DFT results

DFT (r2SCAN) gives $\mathrm{V_{Mn}}^{0}$ in antiperovskite PdMn$_3$N (Mn-rich) an E$_f$ of 1.24 eV. r2SCAN+rVV10 gives a-Se$_{0.67}$Te$_{0.18}$Ge$_{0.15}$ (remark: a learned potential made the glass; this method failed its lab check; its conductivities tend to be low) an Allen–Feldman (AF) thermal conductivity at T = 300 K of 0.126 W/m·K and a thermal diffusivity at 300 K of 0.102 mm²/s. hybrid DFT (HSE06) predicts that monoclinic In$_2$PdAgAu$_2$ (space group C2, No. 5) (remark: doubtful: the cells may differ in a second way, such as a distortion that only some of them made, so their differences needn't come from the stated change; without LO-TO splitting) has a highest phonon wavenumber at q = 0 (without LO–TO splitting) of 154 cm-1. r2SCAN+U gives rhombohedral V$_3$O$_7$P (space group R3m, No. 160) a second-order elastic constant C$_{11}$ of 178 GPa, a second-order elastic constant C$_{12}$ of 126 GPa, a second-order elastic constant C$_{13}$ of 146 GPa, a second-order elastic constant C$_{33}$ of 263 GPa, a second-order elastic constant C$_{44}$ of 81.1 GPa and a second-order elastic constant C$_{14}$ of -8.0 GPa. r2SCAN+rVV10 gives RbAcSiSe4 (space group P21/m) a rubidium 4p occupation number per atom of 6.0, a DOS-weighted average of E − E$_{VBM}$ over occupied Rb 4p states of -10.37 eV, an actinium 6d occupation number per atom of 1.8, an actinium 5f occupation number per atom of 0.4, a DOS-weighted average of E − E$_{VBM}$ over occupied Ac 5f states of -1.88 eV and a silicon 3p occupation number per atom of 2.3. DFT (r2SCAN) gives 237Np Mössbauer spectroscopy of monoclinic NpTl$_2$CsCl$_6$ (space group P2$_1$/c, No. 14) a Np IS vs. NpAl$_2$ of 30 mm/s. DFT (r2SCAN) predicts that CaLaPdGe2 (space group C2/m) has a second-order elastic constant C$_{46}$ of 0.8 GPa. DFT (r2SCAN) predicts that triclinic Ti$_2$ON$_2$ (space group P1, No. 1) has an electron effective mass m$_n$* (density of states) of 0.91 m₀, an effective density of states in the conduction band at 300 K of 2.2e+19 cm⁻³, an energy separation to the next conduction band of 0.62 eV, an effective mass of holes of 2.3 m₀, a density of states effective mass of holes of 2.3 m₀ and a valence-band effective DOS at 300 K of 8.7e+19 cm⁻³. SCAN gives tetragonal PbAlAg$_2$La (space group I4mm, No. 107) (1/1 SL) (remark: doubtful: it includes the strain energy of another functional's geometry) a heat of formation of -0.44 eV atom⁻¹. r2SCAN+rVV10 predicts that orthorhombic SiTeS (space group I2$_1$2$_1$2$_1$, No. 24) has a V/N of 27.8 Å³/atom. DFT (r2SCAN) gives tetragonal Cu$_2$Ba (space group I4$_1$/amd, No. 141) a compression modulus of 43 GPa. DFT (r2SCAN) predicts that tetragonal AlCu$_3$Pt$_4$ (space group I4/mmm, No. 139) has a Fermi-level density of states of 0.37 per eV per atom. DFT (r2SCAN) gives rhombohedral ZnBaTl$_2$F$_6$ (space group R$\bar{3}$, No. 148) a conduction-band effective mass of 0.52 m₀. r2SCAN+rVV10 predicts that monoclinic Ga$_6$Se$_7$ (space group P2$_1$/m, No. 11) has a shear modulus G of 13 GPa and a tensile modulus of 33 GPa. DFT (r2SCAN) predicts that tetragonal KCsH$_2$Br$_4$ (space group I422, No. 97) has a heat of formation of -1.25 eV atom⁻¹. DFT (r2SCAN) gives monoclinic Rh$_2$La$_3$Ca (space group C2/m, No. 12) a mean Ca Bader volume of 19.3 Å3, a mean La Bader volume of 32.6 Å3 and a mean Rh Bader volume of 37.1 Å3. r2SCAN+U predicts that trigonal MnZnSrF$_6$ (space group P312, No. 149) has a 298 K rms displacement ⟨u_c²⟩^(1/2) of fluorine atoms of 0.144 Å and an rms displacement of F perpendicular to c at 298 K of 0.132 Å. r2SCAN+D3(BJ)-ATM gives CaV2PdO8 (space group P-3) (remark: doubtful) a harmonic average of the effective mass of holes over crystal directions of 4.867 m₀. r2SCAN+rVV10 gives monoclinic AgBaBr$_3$ (space group C2/m, No. 12) an electric field gradient V$_{zz}$ at Ag of -5.25 ×10²¹ V/m², a silver electric field gradient (EFG) asymmetry parameter of 0.95, an electric field gradient V$_{zz}$ at Ba of -5.82 ×10²¹ V/m², a barium electric field gradient (EFG) asymmetry parameter of 0.58, an absolute value of eQV_zz/h at the barium nucleus of 33.2 MHz and a position of the highest-frequency peak in the barium NQR spectrum of 17.5 MHz. DFT (r2SCAN) gives orthorhombic Al$_5$Ag$_4$Ca$_2$ (space group Fmmm, No. 69) a shear modulus G of 36.9 GPa, a tensile modulus of 94.2 GPa, a Poisson's coefficient ν of 0.28, a theoretical density of 4.82 g/cc, a bulk modulus (K) of 69.3 GPa and a universal elastic anisotropy (A$_U$) of 0.74. DFT (r2SCAN) predicts that tetragonal GaAu$_4$Cu$_4$ (space group I4/mmm, No. 139) (remark: metallic, and in good metals electrons carry most of the heat) has a bulk modulus divided by modulus of rigidity of 6.62, a longitudinal wave velocity of 3.57 km s⁻¹, a speed of sound (transverse waves) of 1.26 km s⁻¹, an average sound velocity of 1.44 km s⁻¹, a θ$_D$ of 174 K and a minimum lattice thermal conductivity of 0.56 W/m·K. hybrid DFT (HSE06) gives the orthorhombic bismuth selenide bromide(101) surface (space group Pnma, No. 62) (Br-terminated, with Br and Bi beneath, from the bulk band edges) a valence band maximum below the vacuum level of 6.51 eV. r2SCAN+rVV10 predicts that monoclinic WSiO$_5$ (space group C2/c, No. 15) has a compression modulus of 88 GPa. PBEsol with spin–orbit coupling gives hexagonal Ga$_3$Ir$_2$Ti$_3$ (space group P$\bar{6}$2m, No. 189) an energy below which phonons contribute half of the electrical resistivity at 77 K of 15 meV. DFT (r2SCAN) predicts that orthorhombic InMg$_4$Sc$_3$ (space group Immm, No. 71) has a smallest magnesium–magnesium separation d$_{min}$ of 3.01 Å, a shortest Sc–In bond length of 3.08 Å and a shortest Sc–Mg bond length of 3.18 Å. HSE06 with spin–orbit coupling predicts that mobile holes (h⁺) in beta-K2SO4-type dibarium silicate has a S (600 K, doping 1e+18 cm⁻³) of 808 uV/K, a S (600 K, doping 1e+19 cm⁻³) of 610 uV/K, a S (600 K, doping 1e+20 cm⁻³) of 411 uV/K and a S (600 K, doping 1e+21 cm⁻³) of 212 uV/K. DFT (r2SCAN) gives cubic Fe$_4$Ca$_3$Ge$_4$ (space group I$\bar{4}$3m, No. 217) a theoretical density of 5.04 g/cc. r2SCAN+rVV10 gives rhombohedral Ca$_8$SrAs$_6$ (space group R$\bar{3}$, No. 148) a heat of formation of -1.37 eV atom⁻¹. DFT (r2SCAN) gives YSc3Ga2 (space group Immm) an Y 4d contribution to N(E$_F$) in states per eV per Y atom of 0.51, a Sc 3d contribution to N(E$_F$) in states per eV per Sc atom of 0.69, a Ga 4s contribution to N(E$_F$) in states per eV per Ga atom of 0.009 and a Ga 4p contribution to N(E$_F$) in states per eV per Ga atom of 0.16. DFT (r2SCAN) gives tetragonal ZnMg$_6$CaO$_8$ (space group P4/mmm, No. 123) (at T = 600 K) a percentage ratio of third-order to harmonic forces under classical thermal sampling of 19 and a percentage of the inverse lifetime of heat-carrying phonons due to four-phonon collisions of 15. As measured, Bi2CuO4 (P4/ncc) has a volume of 14.96 Å³/atom (30 K, diffraction). r2SCAN+U gives tetragonal bismuth cuprate (space group I4/mmm, No. 139) a V/N of 13.7 Å³/atom. DFT (r2SCAN) predicts that trigonal AlCo$_3$Fe$_2$ (space group P$\bar{3}$m1, No. 164) (elements: metals) has a lowest antisite pair formation energy of 0.16 eV.